Calculated properties

| Compound | Space group | System | Method | Remark | Result |
|---|---|---|---|---|---|
| Ag2BaS2(10-11) on top of Mg3NF3(100) | - | - | r²SCAN+rVV10 with HSE06 band edges | - | valence offset (film less substrate) 1.23 eV; conduction offset (film less substrate) -2.27 eV |
| Ga3AsTe3 | Cm | - | r²SCAN+rVV10 | - | mean Bader charge (Ga) 0.69 e; mean Bader charge (As) -0.72 e; mean Bader charge (Te) -0.45 e |
| Mg2K2AsP | P4mm | vacant phosphorus site | r²SCAN+rVV10 with HSE06 band edges | - | unpaired electrons (charge +2) 1; unpaired electrons (charge +1) 0.00; unpaired electrons (charge 0) 1 |
| Sc5RuPt4 | P4/mmm | - | r²SCAN | - | permittivity at 633 nm (ε1) -7.8; permittivity at 633 nm (ε2) 8.9 |
| In2SnTe | I-42d | Mg on In's site | r²SCAN+rVV10, against HSE06's band edges | - | defect's deepest level, from the nearer band edge 0.05 eV; Mg's acceptor level above the valence-band top 0.05 eV |
| Pb2Cu7(AsO4)6 | P-1 | - | r²SCAN | - | hole mass (at 13° from [101]) 8.7 m_e; hole mass (at 28° from the normal to the bc plane) 18 m_e |
| CeHfFe2H6 (cerium hafnium iron hydride) | R-3m | - | r²SCAN | - | formation energy -0.3 eV/atom |
| Rb3Mn2S4 | C2/c | - | r²SCAN+rVV10 | - | formation energy -1.2 eV/atom |
| NbPdSi (niobium palladium silicide) | Pnma | - | MS1 | doubtful: it includes the strain energy of another functional's geometry | formation energy -0.7 eV/atom |
| WO3(010)–Ag(111) interface | - | - | r²SCAN+rVV10 | this method failed a lab check: a work of adhesion's change between two substrates | work of separation 0.630 J/m²; work of adhesion (at most twice the metal's surface energy) 0.628 J/m²; contact angle 120 degrees |
| Mn-Pd-In compound Mn2Pd3In | Cmmm | - | r²SCAN | - | net magnetic moment 0.0 μB/atom |
| Ga3Ir gate electrode on ZrO2 | - | - | r²SCAN | a learned potential made the glass; this method failed a lab check: effective work function on HfO₂ | effective work function 3.782 eV |
| C22H32CoN2O10 | P1 | - | r²SCAN+rVV10 shifted to the HSE06 gap | - | refractive index at long wavelengths 1.64; electronic permittivity 2.68; refractive index at 589 nm 1.66; birefringence at long wavelengths 0.135; birefringence at 589 nm 0.146; Abbe number 48 |
| C5H9Cl2N3 | P2_1/c | - | r²SCAN+rVV10 | - | mean Bader charge (C) 0.30 e; mean Bader charge (H) 0.34 e; mean Bader charge (N) -1.02 e; mean Bader charge (Cl) -0.76 e |
| Ba-Ca-Ga compound Ba2Ca2Ga3 | C2/m | - | r²SCAN | - | log moment slope with log volume -0.26; hydrostatic bulk modulus 21.7 GPa |
| Hf4C3N(110) surface | P4/mmm | 11.4 Å film | SOGGA | - | work function 3.4 eV |
| Mg2Cd3S5 (magnesium cadmium sulfide) | R-3m | +2% biaxial strain in the (10-10) plane | r²SCAN | - | strain normal to the (10-10) plane -1.403 % |
| CoRe2O8·4H2O | P-1 | - | r²SCAN+U+rVV10 | - | quadrupole coupling size (Re) 193 MHz; highest NQR line (Re) 51.2 MHz |
| La4B2O3N2 | Cm | - | GGA-PBEsol | - | volume 14 Å³/atom |
| MgNi2Pd9Te2 (magnesium nickel palladium telluride) | P4/mmm | - | GGA-PBEsol | - | density 10.05 g/cm³; energy above competing phases 72 meV/atom; states at Fermi level 1.04 per eV per atom |
| Co-Ag-Cu compound CoAg6Cu5 | Immm | - | GGA-PBEsol | - | density of states within about 0.4 eV of the Fermi level 0.514 states/eV per atom; spin polarisation near the Fermi level -44.95 %; largest spin moment on one atom 1.626 μB |
| NpTe (neptunium telluride) | Fm-3m | - | GGA-PBEsol | - | net magnetic moment 2.2 μB/atom |
| bcc Ag | - | - | r²SCAN | - | interband ε2 (3 eV) 0.75; interband ε2 (5 eV) 3.7 |
| Gd3KO2NI3 | C2/m | site: Gd3 | an estimate of Ce³⁺'s light (PBEsol ΔSCF and a learned potential's force constants) | - | estimated Stokes shift of Ce³⁺ 0.30 eV; estimated width of each of Ce³⁺'s two emission bands at 300 K 237 meV |
| Rh4Ca2GeAs3 | P-4m2 | - | r²SCAN | - | mean Bader basin volume (Ca) 13.2 Å³; mean Bader basin volume (Rh) 19.6 Å³; mean Bader basin volume (Ge) 16.1 Å³; mean Bader basin volume (As) 18.9 Å³ |
| ZrIr3Si2 (zirconium iridium silicide) | C2/m | - | r²SCAN | - | plasma frequency 2.33 eV; rms Fermi velocity 2.60 ×10⁵ m/s; resistivity times mean free path 26.0 ×10⁻¹⁶ Ω m²; lowest plasma frequency 1.64 eV; highest plasma frequency 2.75 eV; resistivity times mean free path along best axis 19.3 ×10⁻¹⁶ Ω m² |
| NbW2S4Te2 | P3m1 | - | r²SCAN+D3(BJ) | doubtful: it includes the strain energy of another functional's geometry | formation energy -0.7 eV/atom |
| BaV4O8 (barium vanadium oxide) | C2/m | - | r²SCAN+U | - | volume 15 Å³/atom |
| hashemite (CrBaO4) | - | (001)-oriented surface, O-terminated, with O and Ba beneath | r²SCAN | - | filled surface states above valence top 0.20 eV; tensile surface stress averaged over directions 0.6 N/m |
| Sc5Bi4Te (scandium bismuth telluride) | I4/m | - | PBEsol + spin-orbit coupling | - | plasma energy 3.1 eV; root mean square Fermi speed 0.53 ×10⁶ m/s; coupling weighted logarithmic mean phonon energy 14 meV; coupling weighted root mean square phonon energy 18 meV; lambda times mean square phonon energy 65 meV²; phonon energy below which half of lambda lies 21 meV |
| Cu(C3H4O3N)2·2H2O | P-1 | - | r²SCAN+rVV10 | - | electron mass (at 16° from [1−1−1]) 13 m_e; electron mass (at 17° from [110]) 28 m_e |
| NaCl(100) on Bi2SiO5(110), fit 3 | - | - | r²SCAN+rVV10 | - | work of separation 0.343 J/m²; shortest distance across 2.22 Å; interface dipole 0.630 eV |